As$_{2}$Cd$_{2}$Sr [P$\bar{3}$m1]; PBEsol; unit-cell edge length a 4.442 Å; c lattice constant 7.337 Å; theoretical density 6.124 g/cm^3; average nearest-neighbor distance ⟨d$_{NN}$⟩ 2.797 Å [observed: a = 4.46, c = 7.42 Å]
B2 AlIr [Pm$\bar{3}$m], Cd replacing Al, substituted fraction x = 1/16; PBEsol; unit-cell edge length a 3.003 Å; average distance from the dopant site to its 8 nearest neighbors 2.679 Å; relative change in mean atomic volume 1.300 %
O$_{3}$W [P4/nmm], N replacing O (next to 1 W), substituted fraction x = 1/24; PBE; unit-cell edge length a 5.378 Å; c lattice constant 3.979 Å; mean dopant–nearest-neighbour distance 1.799 Å; relative change in mean atomic volume 0.308 %
AlInO$_{3}$ [R3m], biaxially strained by -2.4% in the (0001) plane; PBEsol; unit-cell edge length a 3.165 Å; c lattice constant 18.28 Å; theoretical density 5.964 g/cm^3; average nearest-neighbor distance ⟨d$_{NN}$⟩ 1.924 Å; distance from indium to the closest atom in its first coordination shell 2.145 Å; longest In–neighbour distance in the first coordination sphere 2.158 Å
rorisite (CaFCl) [P4/nmm], -3% biaxial strain in the (001) plane; PBEsol; unit-cell edge length a 3.736 Å; c lattice constant 7.084 Å; theoretical density 3.175 g/cm^3; average nearest-neighbor distance ⟨d$_{NN}$⟩ 2.501 Å; distance from calcium to the closest atom in its first coordination shell 2.313 Å; longest Ca–neighbour distance in the first coordination sphere 2.313 Å [observed: unstrained CaFCl (P4/nmm): a = 3.894, c = 6.818 Å]
KYS2 [R-3m]; PBEsol; unit-cell edge length a 3.995 Å; c lattice constant 21.76 Å; theoretical density 3.183 g/cm^3; average nearest-neighbor distance ⟨d$_{NN}$⟩ 2.841 Å [observed: a = 4.022, c = 21.856 Å (NaFeO2 type)]
Cu3MnO3 [P42/mnm]; PBE+U; unit-cell edge length a 9.545 Å; c lattice constant 3.698 Å
rutile O$_{2}$Ru, +0.75% uniaxial strain parallel to [110]; PBEsol; unit-cell edge length a 4.484 Å; c lattice constant 3.083 Å; theoretical density 7.130 g/cm^3; average nearest-neighbor distance ⟨d$_{NN}$⟩ 1.938 Å; distance from ruthenium to the closest atom in its first coordination shell 1.933 Å; longest Ru–neighbour distance in the first coordination sphere 1.977 Å [observed: unstrained O2Ru (P42/mnm): density = 7.05 g/cm³; unstrained O2Ru (tetragonal, P42/mnm): a = 4.51, c = 3.11 Å]
Ge$_{3}$Si [P$\bar{1}$], In replacing Si, substituted fraction x = 1/8; r2SCAN; unit-cell edge length a 3.996 Å; unit-cell parameter b 6.912 Å; c lattice constant 6.894 Å; average distance from the dopant site to its 4 nearest neighbors 2.563 Å; relative change in mean atomic volume 1.908 %
CrWN2 [Pmm2], -2% uniaxial strain along [010]; PBEsol; unit-cell edge length a 2.750 Å; unit-cell parameter b 2.718 Å; c lattice constant 4.788 Å; theoretical density 12.24 g/cm^3; average nearest-neighbor distance ⟨d$_{NN}$⟩ 2.086 Å; distance from nitrogen to the closest atom in its first coordination shell 2.061 Å
AlB2-type TaB2 [P6/mmm], -1% biaxial strain in the (11-20) plane; PBEsol; unit-cell edge length a 3.069 Å; c lattice constant 3.248 Å; theoretical density 12.60 g/cm^3; average nearest-neighbor distance ⟨d$_{NN}$⟩ 1.975 Å; distance from tantalum to the closest atom in its first coordination shell 2.399 Å; longest Ta–neighbour distance in the first coordination sphere 2.414 Å [observed: unstrained TaB2 (AlB2 type, P6/mmm): a = 3.078, c = 3.265 Å; unstrained TaB2 (P6/mmm): density = 12.58 g/cm³]
ordered In0.5Ga0.25Al0.25P [Cm, No. 8]; PBEsol; unit-cell edge length a 13.31 Å; unit-cell parameter b 4.007 Å; c lattice constant 6.932 Å; theoretical density 4.106 g/cm^3; average nearest-neighbor distance ⟨d$_{NN}$⟩ 2.405 Å; conventional unit cell angle β 100.0 deg
Ruddlesden-Popper O$_{4}$Sr$_{2}$Ti [I4/mmm], -1% uniaxial strain parallel to [001]; PBEsol; unit-cell edge length a 3.886 Å; c lattice constant 12.40 Å; theoretical density 5.093 g/cm^3; average nearest-neighbor distance ⟨d$_{NN}$⟩ 2.091 Å; distance from titanium to the closest atom in its first coordination shell 1.943 Å; longest Ti–neighbour distance in the first coordination sphere 1.971 Å [observed: unstrained O4Sr2Ti (I4/mmm): density = 4.7 g/cm³; unstrained O4Sr2Ti (K2MgF4 type, I4/mmm): a = 3.884, c = 12.6 Å]
In3P2As [P3m1], Ge substituting for P (site 1 of 2), 25% Ge; PBEsol; unit-cell edge length a 4.205 Å; c lattice constant 10.51 Å; average distance from the dopant site to its 4 nearest neighbors 2.659 Å; relative change in mean atomic volume 2.012 %
Mn$_{2}$SSe [R$\bar{3}$m], Cl replacing Se, substituted fraction x = 1/7; PBEsol; unit-cell edge length a 3.637 Å; c lattice constant 17.74 Å; average distance from the dopant site to its 6 nearest neighbors 2.803 Å; relative change in mean atomic volume -0.839 %
zinc blende CdS [F$\bar{4}$3m], at 2 gigapascals; PBEsol; unit-cell edge length a 5.765 Å; theoretical density 5.008 g/cm^3; average nearest-neighbor distance ⟨d$_{NN}$⟩ 2.496 Å; distance from cadmium to the closest atom in its first coordination shell 2.496 Å; longest Cd–neighbour distance in the first coordination sphere 2.496 Å; ΔV/V$_{0}$ -2.956 % [observed: CdS (cubic, F-43m) at ambient pressure: density = 4.82 g/cm³; CdS (zincblende, F-43m) at ambient pressure: a = 5.835 Å]
3C-CSi [F$\bar{4}$3m], at 10 gigapascals; PBEsol; unit-cell edge length a 4.296 Å; theoretical density 3.358 g/cm^3; average nearest-neighbor distance ⟨d$_{NN}$⟩ 1.860 Å; distance from carbon to the closest atom in its first coordination shell 1.860 Å; longest C–neighbour distance in the first coordination sphere 1.860 Å; ΔV/V$_{0}$ -4.089 % [observed: CSi (3C, F-43m) at ambient pressure: a = 4.359 Å (300 K); CSi (β, F-43m) at ambient pressure: density = 3.22 g/cm³ (X-ray density)]
GaAlO3 [R-3], Pb substituting for Ga, 1 in 8; PBE; unit-cell edge length a 4.996 Å; c lattice constant 13.56 Å; average distance from the dopant site to its 6 nearest neighbors 2.294 Å; relative change in mean atomic volume 3.750 %
CaO, at 5 gigapascals; PBEsol; unit-cell edge length a 4.706 Å; theoretical density 3.574 g/cm^3; average nearest-neighbor distance ⟨d$_{NN}$⟩ 2.353 Å; distance from oxygen to the closest atom in its first coordination shell 2.353 Å; longest O–neighbour distance in the first coordination sphere 2.353 Å; ΔV/V$_{0}$ -3.870 % [observed: CaO (Fm-3m) at ambient pressure: density = 3.25 g/cm³ (298 K); CaO (fcc, Fm-3m) at ambient pressure: a = 4.811 Å (298 K)]
N$_{2}$TaW [P3m1]; LDA; unit-cell edge length a 3.018 Å; theoretical density 13.49 g/cm^3; average nearest-neighbor distance around N (CN = 4) 2.038 Å
InAlGaAs3 [C2221]; PBEsol; unit-cell edge length a 5.796 Å; unit-cell parameter b 17.46 Å; c lattice constant 5.798 Å; theoretical density 4.939 g/cm^3; average nearest-neighbor distance ⟨d$_{NN}$⟩ 2.489 Å; separation of the closest pair of atoms 2.464 Å
AlB2-type B$_{2}$Y; PBEsol; unit-cell edge length a 3.273 Å; c lattice constant 3.822 Å; theoretical density 5.176 g/cm^3; average nearest-neighbor distance ⟨d$_{NN}$⟩ 2.156 Å [observed: a = 3.29, c = 3.835 Å (AlB2 type), density = 5.05 g/cm³ (AlB2 type, calculated from the unit cell)]
CGaTi$_{2}$ MAX phase [P6$_{3}$/mmc], Zn replacing Ga, substituted fraction x = 1/8; PBEsol; unit-cell edge length a 3.043 Å; c lattice constant 13.34 Å; average distance from the dopant site to its 12 nearest neighbors 2.928 Å; relative change in mean atomic volume 0.116 %
Ti3NbN4 [P4/mmm]; r2SCAN; unit-cell edge length a 3.033 Å; c lattice constant 8.549 Å; theoretical density 6.176 g/cm^3; average nearest-neighbor distance ⟨d$_{NN}$⟩ 2.108 Å